Crystal	Symmetry	Case	Functional	Result	expt.
Fe2PdNi5	Pbam	+0.5% biaxial strain in the (001) plane	DFT-PBEsol	lattice constant a 5.068 Å; lattice constant b 10.12 Å; lattice constant c 3.512 Å; density 9.432 g/cm³; mean distance to the nearest neighbour 2.457 Å; shortest distance from Fe to its first shell of neighbours 2.435 Å	-
As4 B2 Ga1 In1	Cm	at 5 GPa	DFT-r2SCAN	lattice constant a 12.16 Å; lattice constant b 3.647 Å; lattice constant c 6.594 Å; density 5.814 g/cm³; mean distance to the nearest neighbour 2.171 Å; shortest distance from Ga to its first shell of neighbours 2.386 Å	-
Co7 Ge6 Hf4	Im-3m	Ni_Ge center, 1 in 12	DFT-r2SCAN	lattice constant a 7.763 Å; mean distance from the doped site to its 5 nearest neighbours 2.476 Å; change in volume per atom -0.621 %	-
ordered Mg0.25Cd0.75Te	Cm	Ga_Cd center (site 2 of 3), 1 in 12	DFT-r2SCAN	lattice constant a 17.07 Å; lattice constant b 4.625 Å; lattice constant c 7.997 Å; mean distance from the doped site to its 4 nearest neighbours 2.811 Å; change in volume per atom -0.093 %	-
Sn2 Sr1 Te3	Pmc21	-	DFT-r2SCAN	lattice constant a 4.354 Å; lattice constant b 11.89 Å; lattice constant c 7.979 Å	-
Ni2ZrSn	Fm-3m	-	DFT-PBEsol	lattice constant a 6.228 Å	a = 6.276 Å (diffraction)
Al4 As1 N1 P2	Pmm2	-	DFT-HSE06	lattice constant a 3.730 Å; lattice constant b 3.733 Å; lattice constant c 10.26 Å; density 3.010 g/cm³; mean distance to the nearest neighbour 2.230 Å	-
CrSe2 (chromium diselenide)	Pa-3	-	DFT-r2SCAN	lattice constant a 6.122 Å; density 6.078 g/cm³; mean distance to the nearest neighbour 2.527 Å; mean distance from Se to its 4 nearest neighbours 2.592 Å	-
ScNiCu	I4mm	Mn substituting for Cu, 1 in 9	DFT-r2SCAN	lattice constant a 3.205 Å; lattice constant c 8.428 Å; mean distance from the doped site to its 14 nearest neighbours 2.843 Å; change in volume per atom 1.212 %	-
Mo4 Ti3	I4/mmm	-	DFT-r2SCAN	lattice constant a 3.141 Å; lattice constant c 22.66 Å; density 7.834 g/cm³; mean distance to the nearest neighbour 2.703 Å; shortest distance from Ti to its first shell of neighbours 2.726 Å; longest distance from Ti to its first shell of neighbours 3.452 Å	-
Co1 O6 Pd1 Sr1	P-31m	-	DFT-r2SCAN	lattice constant a 4.998 Å; lattice constant c 10.87 Å; density 4.930 g/cm³; mean distance to the nearest neighbour 1.961 Å; shortest distance from Co to its first shell of neighbours 1.845 Å; longest distance from Co to its first shell of neighbours 1.845 Å	-
ScBiO4	Cmmm	at 4 GPa	DFT-HSE06	lattice constant a 6.658 Å; lattice constant b 6.905 Å; lattice constant c 3.250 Å; density 7.068 g/cm³; mean distance to the nearest neighbour 2.063 Å; shortest distance from O to its first shell of neighbours 2.028 Å	-
B2 ScCu	-	-	B3LYP	lattice constant a 3.284 Å	a = 3.256 Å (CsCl type, 298 K)
Cd2 Hf1 O4	C2/m	+2.25% biaxial strain in the (001) plane	DFT-HSE06	lattice constant a 11.66 Å; lattice constant b 3.383 Å; lattice constant c 5.627 Å; density 7.525 g/cm³; mean distance to the nearest neighbour 2.089 Å; shortest distance from O to its first shell of neighbours 2.068 Å	-
Cd2Re2O7	Fd-3m	-	DFT-HSE06	lattice constant a 10.212 Å	a = 10.219 Å (pyrochlore, single crystal, single-crystal X-ray diffraction)
M-type gadolinium orthotantalate	C2/c	La_Ta center, 1 in 4	DFT-PBEsol	lattice constant a 7.382 Å; lattice constant b 11.07 Å; lattice constant c 5.291 Å; mean distance from the doped site to its 4 nearest neighbours 2.333 Å; change in volume per atom 3.460 %	-